With DFT (r2SCAN), we obtain for Ti2PdAg (P4/mmm) (remark: without LO-TO splitting) a top zone-centre optical mode of 230 cm⁻¹.

With PBE0, we obtain for F on O's site next to a vacancy of O in θ-Al2O3 (C2/m) a binding energy (positive if bound) for F_O^{•} + Vac_O^{••} → (F_O–Vac_O)^{•••} of -0.73 eV, a binding energy (positive if bound) for F_O^{•} + Vac_O^{×} → (F_O–Vac_O)^{•} of 0.25 eV, a binding energy (positive if bound) for F_O^{×} + Vac_O^{×} → (F_O–Vac_O)^{×} of 0.82 eV and a binding energy (positive if bound) for F_O′ + Vac_O^{×} → (F_O–Vac_O)′ of 0.73 eV.

Calculations on SrZn3Ga2 (C2/m) with DFT (r2SCAN) yield a ratio of absorption cross-section to particle volume for a small sphere suspended in water at wavelengths of 400 to 700 nm of 12 μm²/μm³ and a ratio of absorption cross-section to particle volume for a small sphere suspended in water at wavelengths of 700 to 1350 nm of 4.8 μm²/μm³.

With DFT (r2SCAN), we obtain for Na3RuH7 (P42/mnm) a sodium phonon band centre of 152 cm⁻¹, a ruthenium phonon band centre of 176 cm⁻¹ and a hydrogen phonon band centre of 1068 cm⁻¹.

Calculations on Sc3Pd4P4 (Immm) with DFT (r2SCAN) yield a free-carrier plasma frequency of 2.71 eV, a square root of the mean-square Fermi velocity of 3.98 ×10⁵ m/s, an electrical resistivity times electron MFP of 28.7 ×10⁻¹⁶ Ω m², an ωp,min of 1.46 eV, a largest principal plasma frequency of 3.60 eV and a best-axis ρλ of 17.3 ×10⁻¹⁶ Ω m².

Calculations on FeCo2Al4 (I4/mmm) with r2SCAN-L yield a formation enthalpy of -0.45 eV per atom.

With r2SCAN with HSE06 band edges, we obtain for Mg on Ga's site in Ga2S3 (Imm2) a full width at half maximum of the emission band at room temperature for electron capture at charge 0 of 0.42 eV.

With DFT (r2SCAN), we obtain for La3Mg7Pd4 (C2/m) a formation enthalpy of -0.53 eV per atom.

Calculations on Li3Ho3ZrS8 (R-3m) with DFT (r2SCAN) yield a cell volume per atom of 21.1 Å³/atom.

Calculations on Y6Si2SeS3 (C2/m) with DFT (r2SCAN) yield a CIELAB lightness of 63, an a* value of 3, a yellowness (b*) of 1 and a CIE 1976 a,b chroma of 3.

With r2SCAN+rVV10 shifted to the HSE06 gap, we obtain for C14H16CoO9 (P-1) a refractive index n (λ → ∞) of 1.72, a high-frequency relative permittivity of 2.95, a refractive index at 589 nm of 1.75, a long-wavelength birefringence of 0.373, a birefringence at 589 nm of 0.410 and a νd of 33.

Calculations on LuNi4P2 (P42/mnm) with DFT (r2SCAN) yield a distance between the nearest nickel and phosphorus atoms of 2.27 Å and a distance between the nearest lutetium and phosphorus atoms of 2.76 Å.

With DFT-PBEsol, we obtain for Mn5CoZn4 (P4/mmm) a C13 of 131.0 GPa, a C33 of 167.7 GPa, a C44 of 128.6 GPa, a maximum atom-resolved spin moment of 3.046 μ_B, a ν_VRH of 0.297 and a speed of sound (longitudinal, polycrystalline) of 5.505 km/s.

With r2SCAN+rVV10, we obtain for a SrTe(100) (Fm-3m)/PbTe(100) (Fm-3m) junction, coincidence cell 2 an interfacial work of separation of 0.379 J m-2, a minimum distance across the interface d_min of 3.30 Å and an interface dipole potential step ΔV of -0.347 eV.

Calculations on monoclinic Nb6C5 (C2/m) with r2SCAN with the coupling to phonons yield an electronic specific heat coefficient γ calculated with r2SCAN of 14.60 mJ/(mol K²).

Calculations on Rb6I3Br2Cl (C2/m) with hybrid DFT (HSE06) yield a computed minimum vertical gap between the valence and conduction bands of 4.87 eV, a computed E_gap with SO coupling of 4.54 eV and a computed minimum vertical band gap in the presence of SOC of 4.54 eV.

With PET-OMAD-S (machine-learned potential), we obtain for Ta8AlGaGe2 (P422) (-1.2% biaxial strain in the (001) plane) a lowest zone-centre optic mode frequency (negative when imaginary) of 87.07 cm⁻¹.

Calculations on BaSr2Sn3O9 (C2) with DFT (r2SCAN) yield a cell volume per atom of 13.6 Å³/atom.

Calculations on CdSc2Ag (P4/mmm) (on the lattice of CdY2Ag) with PET-OMat-S (machine-learned potential) yield a lowest zone-centre optic mode frequency (negative when imaginary) of 61.35 cm⁻¹.

Calculations on Hf on Zr's site in amorphous Zr2Al2O7 (mean over sites) with hybrid DFT (HSE06) (remark: this method missed its lab check; a learned potential made the glass; only 2 of 6 sites gave a value) yield a vertical charge transition level above the VBM, charge -1 to 0 of 3.64 eV and an energy separation from the vertical -1 → 0 level up to the conduction band edge of 1.38 eV.

Calculations on Mg5I2O12 (P1) with r2SCAN with spin–orbit coupling yield a VB spin splitting of 2 meV and a SOC-induced conduction-band spin splitting of 0.00 meV.

Calculations on BeInCl3 (C2/m) with hybrid DFT (HSE06) yield a computed minimum vertical gap between the valence and conduction bands of 3.88 eV and a computed E_gap with SO coupling of 3.85 eV.

With DFT (r2SCAN), we obtain for BaIrIn2 (Cmcm) a cell volume per atom of 26.3 Å³/atom. In the lab, it shows a volume of 25.71 Å³/atom (diffraction).

Calculations on non-crystalline Ge–As–Te (9 at.% Ge, 26 at.% As and 65 at.% Te) with r2SCAN with HSE06's shift (remark: a learned potential made the glass) yield a refractive index at 1550 nm of 4.386.